In the gas phase, bismuth has an ionization energy of 7.29 eV as a free atom.

The ionization energy of polonium is 8.42 eV.

What is the ionization energy of astatine? It is 9.32 eV.

In the gas phase, radon has an ionization energy of 10.75 eV as a free atom.

The ionization energy of francium is 4.07 eV.

Radium has an ionization energy of 5.28 eV.